The electron affinity of hydrogen is 0.75 eV. The electron affinity of helium is not positive, as its atom forms no stable anion. Tables give the electron affinity of lithium as 0.62 eV. What is the electron affinity of beryllium? It is zero or negative, since the atom doesn't bind an extra electron.